At the r2SCAN+D3(BJ) level, ZnSeSC₂O₆F₆ in R3 shows an atomic volume of 13.3 Å³ per atom.
At the r2SCAN+rVV10 level, In₂SiS₃ in P1̄ shows an atomic volume of 25.1 Å³ per atom.
According to r²SCAN, a (113)-oriented surface of Pt₄Si (platinum silicide) in P4/nmm has a surface energy per unit area of 1.65 J/m2.
According to HSEsol, a neutral Cu-on-Rh antisite (site 1 of 3) in Rh3Ni3Cu2Al8 in P4/mmm (32-atom cell) has an electronic density of states near the Fermi level (within about 0.4 eV) of 0.240 states/eV per atom.
At the PET-OMat-S (machine-learned potential) level, NaPbSb (sodium lead antimonide) in P4/nmm shows a heat of formation of -0.17 eV/atom.
According to r²SCAN, Fe4CoRhSi2 in P-4m2 has a volume-normalized absorption cross section of a small nanosphere in water (400–700 nm) of 14 μm²/μm³ and a volume-normalized absorption cross section of a small nanosphere in water (700–1350 nm) of 4.2 μm²/μm³.
According to r²SCAN, Zn₂SiSe₄ in I4̄2m has a highest linear electro-optical (Pockels) coefficient of 3.67 pm/V, a (n³r)_max of 55.9 pm/V and a largest n³r divided by the dielectric constant along the field of 6.23 pm/V.
According to HISS, brunogeierite (iron orthogermanate) (geometry optimized at the r²SCAN+U level) has a theoretical direct gap Eg^dir of 3.57 eV. Experiment gives Fe2GeO4 (Fd-3m) an optical gap of 2.3 eV (spinel, single crystal, approximate, optical absorption edge).
According to r2SCAN+rVV10, SrAgBiSe₃ (strontium silver bismuth selenide) in P2₁/m (at 300 kelvin) has a phonon thermal conductivity of 0.87 W/m-K, a κL (isotopically pure) of 0.87 W/m-K, a lattice thermal conductivity including grain-boundary scattering (100 nm grains) of 0.69 W/m-K, a phonon thermal diffusivity of 0.58 mm²/s, a heat capacity at constant volume (Cv) of 1.50 MJ/(m³ K) and a heat-capacity-weighted phonon–phonon linewidth in per cent of frequency of 6.4.
According to r2SCAN+rVV10, perovskite calcium stannate (001) deposited on barium stannate (110) has an interface separation work (W_sep) of 3.12 J/m2, a min. cross-interface atomic distance of 2.04 Å and an interfacial dipole of -0.02 eV.
According to r²SCAN, BaInSn₄ intermetallic in F4̄3m has an ωp of 3.55 eV, a root mean square (RMS) electron velocity on the Fermi surface of 5.52 ×10⁵ m/s and a product of resistivity and mean free path of 24.8 ×10⁻¹⁶ Ω m².
At the r²SCAN level, Ta3Cr2Mo4 in P-3m1 shows a lattice constant a of 4.448 Å, a lattice parameter c of 8.115 Å, a theoretical density of 12.31 g/cm^3, an average nearest-neighbor distance of 2.667 Å, a minimum distance from Ta to its nearest neighbors of 2.684 Å and a maximum first-shell Ta–neighbour separation r_max of 2.782 Å.
According to r2SCAN+rVV10, Rb₃LaSb₂O₆ in P3̄m1 has a heat of formation of -2.18 eV/atom.
According to rVV10, FeSnPb₂O₆ (iron tin lead oxide) in R3 has a magnetic moment per atom of 0.20 μ_B/atom.
According to r²SCAN, ZnNiCr₄S₈ (zinc nickel chromium sulfide) in F4̄3m has a μ0M of 0.48 T.
According to r²SCAN, Sc₄AsPS₂ in P2/m (remark: metallic, and in good metals electrons carry most of the heat) has a bulk-to-shear modulus ratio of 1.45, a speed of longitudinal sound waves of 6.98 km s⁻¹, a speed of sound (transverse waves) of 4.18 km s⁻¹, a Debye velocity of 4.62 km s⁻¹, a Debye temperature (ΘD) of 518 K and an amorphous limit of the lattice thermal conductivity of 1.2 W/m-K.
At the r²SCAN level, AlN in F-43m shows a mean linear thermal expansion coefficient at 300 K within the full quasi-harmonic approximation (r2SCAN) of 3.1 ×10⁻⁶ K⁻¹ and an absolute ratio of negative- to positive-Grüneisen mode contributions to thermal expansion at 300 K, calculated with r²SCAN of 1 %. In the lab, AlN (P63mc) shows a linear thermal expansion coefficient of 4 10⁻⁶/K (298 to 473 K).
At the HSE06 level, C14 TiCr₂ shows a heat of formation of 0.64 eV/atom.
According to r²SCAN, Y₂ScCBi in P4/mmm has a ρ × λ (worst axis) of 19.5 ×10⁻¹⁶ Ω m².
According to r²SCAN, Ca₂Pd₇Al₁₂ intermetallic in P6̄ has a heat of formation of -0.75 eV/atom.
At the r2SCAN+rVV10 level, CaSn₂Sb₂ (calcium tin antimonide) in R3̄m shows a reflectivity at 450 nm of 62 %, a reflectivity at 550 nm of 55 %, a reflectivity at 633 nm of 52 % and a reflectivity at 650 nm of 52 %.
According to HSE06, Rb₂Sc₂PaSe₆ (rubidium scandium protactinium selenide) in C2/m has a theoretical Eg of 1.85 eV.
According to r2SCAN + SOC, electron transport in Bi₁₀Mo₃O₂₄ (bismuth molybdenum oxide) in C2 has a peak relaxation-time-normalized power factor at 300 K of 4.2 ×10¹⁰ W/(m K² s), a peak relaxation-time-normalized power factor at 600 K of 6.0 ×10¹⁰ W/(m K² s) and a peak relaxation-time-normalized power factor at 900 K of 6.2 ×10¹⁰ W/(m K² s).
According to HSE06, a N_O center (next to 1 P) in Y₂VPO₈ in I4̄m2 (sublattice concentration 1/24) has a theoretical max. energy gap near EF of 2.561 eV, a theoretical electronic gap between occupied and empty levels of 2.561 eV, a total magnetization of the cell of 1 Bohr magnetons and a maximum atom-resolved spin moment of 0.570 Bohr magnetons.
At the PBEsol level, In₆As₅Sb in Pmm2 shows a lowest optical phonon frequency at Γ (imaginary shown as negative) of 35.21 1/cm, an orientation-averaged phonon thermal conductivity at 300 K of 11.57 W/m-K and a mean κ_lat of the monoisotopic crystal at T = 300 K of 11.59 W/m-K.
At the SCAN level, wurtz-stannite AgCd₂GaS₄ shows a lattice constant a of 8.146 Å, a length of lattice vector b of 6.906 Å and a lattice parameter c of 6.616 Å. When it is measured, a = 8.139, b = 6.939, c = 6.601 Å (293 K, diffraction, on the paper's own axes).
According to r²SCAN, LuYO2(O2) in Cm has a highest linear electro-optical (Pockels) coefficient of 0.69 pm/V, a (n³r)_max of 5.74 pm/V and a largest n³r divided by the dielectric constant along the field of 0.52 pm/V.
According to r2SCAN with HSE06 band edges, a S_Se center in Cu₂ZnSnSeS₃ in P1 (growth conditions giving the lowest defect formation energy) has a defect formation enthalpy with the Fermi energy at midgap of -0.03 eV.
At the r²SCAN level, calcium scandate in Fd3̄m shows a bulk-to-shear modulus ratio of 2.80, a speed of longitudinal sound waves of 7.88 km s⁻¹, a speed of sound (transverse waves) of 3.87 km s⁻¹, a Debye velocity of 4.35 km s⁻¹, a Debye temperature (ΘD) of 546 K and an amorphous limit of the lattice thermal conductivity of 1.5 W/m-K.
At the r²SCAN level, Ba₃Pt₂O₉ (barium platinum oxide) in R3̄c shows a vibrational Helmholtz energy A_vib at 50 K of 53 meV per atom, a vibrational Helmholtz energy A_vib at 100 K of 50 meV per atom, a vibrational Helmholtz energy A_vib at 200 K of 36 meV per atom, a vibrational Helmholtz energy A_vib at 298 K of 14 meV per atom, a vibrational Helmholtz energy A_vib at 600 K of -94 meV per atom and a vibrational Helmholtz energy A_vib at 1000 K of -293 meV per atom.
At the PBEsol level, monoclinic ZrO2 in P21/c shows an atomic volume of 11.6 Å³ per atom. When it is measured, the volume is 11.72 Å³/atom (diffraction).
According to r²SCAN, Ca₂CuIrO₆ (calcium copper iridium oxide) in P1̄ has a Weiss constant θ of -121 K and a maximum spin-wave velocity of 15 km s⁻¹.